Calculated properties

C3 Hf1 Zr2 (space group P-3m1, trigonal) was studied in PET-OMat-S (machine-learned potential), where its energy of formation equals -0.9 eV/atom.
half-Heusler MgAuSn was studied in GGA-PBEsol, where its density equals 8.550 g/cm³, its mean distance to the nearest neighbour equals 2.778 Å, its lattice constant a equals 6.416 Å and its mean distance from the Mg site to its 4 nearest neighbours equals 2.778 Å. Measurements on MgAuSn (F-43m) find a = 6.41 Å (diffraction).
Within r2SCAN+U, Sr4MnO5 (space group R3m) is found to have a largest atomic moment of 3.80 μB, a magnetisation of 0.00 T and a lead of parallel spins over the best other order of -57 meV per magnetic atom.
Within HSE, C1 Cs1 N1 O1 (space group Ima2, orthorhombic) is found to have a theoretical band gap of 6.0 eV.